Simulation summary

r2SCAN predicts that Ag2VO2(AsO4) (P-1) has an elastic constant (C24) of -12.1 GPa, an elastic constant (C25) of 7.8 GPa, an elastic constant (C26) of -8.5 GPa, an elastic constant (C34) of -5.5 GPa, an elastic constant (C35) of 11.3 GPa and an elastic constant (C36) of -12.4 GPa.
r2SCAN+rVV10 gives Rb$_2$TcI$_4$Br$_2$ (C2/m) a net moment of 0.00 μB/atom.
r2SCAN gives the point defect $\mathrm{H_{i}}$ in Ti$_2$VN$_3$ (Pnma) a binding energy of one added H atom of -2.25 eV, a volume that one added H atom takes up of 3.9 Å³ and a change of the cell's net moment with one H atom added of 0.37 μB.
optB88-vdW gives zircon-type TmPO$_4$ an isotropic shear modulus of 71.6 GPa, an isotropic Young's modulus of 187 GPa, an isotropic Poisson's ratio of 0.303, an elastic constant C11 of 300 GPa, an elastic constant C12 of 32.9 GPa and an elastic constant C13 of 102 GPa. Measurements on it find a Young's modulus of 162 GPa (polycrystal, 98% dense) and a Poisson's ratio of 0.303 (polycrystal, 98% dense).